Task: estimate the r²SCAN result for cubic TaZn<sub>2</sub> (#227).
Answer: interband contribution to ε<sub>2</sub> at 0.5 eV 40, interband contribution to ε<sub>2</sub> at 0.75 eV 32, interband contribution to ε<sub>2</sub> at 1 eV 41, interband contribution to ε<sub>2</sub> at 1.25 eV 45, interband contribution to ε<sub>2</sub> at 1.5 eV 24 and interband contribution to ε<sub>2</sub> at 2 eV 17

Q: What does r²SCAN+rVV10 give for tetragonal diindium tritelluride (#109)?
A: The energy above the convex hull is 39 meV/atom, the crystal binding energy relative to isolated atoms is 2.94 eV/atom, the theoretical density is 5.03 g/cc and the heat of formation with spin-orbit effects included is -0.377 eV/atom.
Experimentally, In2Te3 (F-43m) has a cohesive energy of 2.72 eV per atom (heats of formation) and a formation enthalpy of -191.7 kJ/mol, or -0.3974 eV/atom. Experimentally, In2Te3 (cubic, F-43m) has a density of 5.75 g/cm³ (298 K).

Q: What does HSE give for a nitrogen-on-tungsten antisite defect in orthorhombic Mg<sub>3</sub>WN<sub>4</sub> (#31)?
A: The E(2+/3+) - E<sub>VBM</sub> is 0.99 eV, the E<sub>CBM</sub> - E(2+/3+) is 3.83 eV, the E(-/0) - E<sub>VBM</sub> is 2.63 eV and the E<sub>CBM</sub> - E(-/0) is 2.19 eV.

Q: What does r²SCAN give for Ti2Pt2Ag (P4/mbm)?
A: The calculated E<sub>g</sub>^SOC is 0.00 eV.

Task: estimate the r²SCAN result for monoclinic Sr<sub>2</sub>Zn<sub>2</sub>Ga<sub>3</sub> (#12).
Answer: interband contribution to ε<sub>2</sub> at 0.5 eV 58, interband contribution to ε<sub>2</sub> at 0.75 eV 36, interband contribution to ε<sub>2</sub> at 1 eV 24, interband contribution to ε<sub>2</sub> at 1.25 eV 19, interband contribution to ε<sub>2</sub> at 1.5 eV 20 and interband contribution to ε<sub>2</sub> at 2 eV 15

Q: What does DD-RSH-CAM give for tungsten incorporated on the lead sublattice in rhombohedral PZT 50/50 (#160) (3a (0, 0, 0.5))?
A: The emission bandwidth at 300 K for hole capture by a center of charge +3 is 0.71 eV.

Q: What does r²SCAN with spin–orbit coupling give for mobile holes (h⁺) in orthorhombic thallium(I) fluoride (#57)?
A: The Seebeck coefficient at 300 K and a carrier concentration of 1e+18 cm⁻³ is 729 uV/K, the Seebeck coefficient at 300 K and a carrier concentration of 1e+19 cm⁻³ is 531 uV/K, the Seebeck coefficient at 300 K and a carrier concentration of 1e+20 cm⁻³ is 337 uV/K and the Seebeck coefficient at 300 K and a carrier concentration of 1e+21 cm⁻³ is 169 uV/K.

Q: What does LDA give for tetragonal beryllium selenide (#129) (uniaxial [100] strain of -0.5%) (remark: without LO-TO splitting)?
A: The highest Γ-point phonon frequency is 624 1/cm.
In the lab, BeSe (F-43m) shows a highest zone-centre phonon of 501 cm⁻¹ (film, Raman scattering).